First-principles data

Task: estimate the r2SCAN meta-GGA result for Y2MnFeO6 in P21/c.
Answer: volume 11 Å³ per atom

Task: estimate the r2SCAN meta-GGA result for Ba2Au5Ga2 in P4/mmm.
Answer: volume 24 Å³ per atom

Q: What does AM05 give for MoPt3 in Pm-3m (-0.75% biaxial strain in the (001) plane)?
A: The volume is 15 Å³ per atom.

Experimentally, PtS (P42/mmc) has a volume of 18.36 Å³/atom (diffraction).
Q: What does HSE06 hybrid DFT give for PtS in P42/m?
A: The volume is 17 Å³ per atom.

Task: estimate the DFT (PBEsol) result for La2NiPtGe4 in Amm2 (1/1 superlattice).
Answer: volume 20 Å³ per atom

Q: What does DFT (PBEsol) give for SnVF5 in Immm (no spin)?
A: The volume is 16 Å³ per atom.

When AuCd (Pm-3m) is measured, the volume is 18.30 Å³/atom (diffraction).
Task: estimate the r2SCAN meta-GGA result for AuCd in P213.
Answer: volume 19 Å³ per atom

Q: What does r2SCAN meta-GGA give for Na2Ra2UO2S4 in P-1?
A: The volume is 24 Å³ per atom.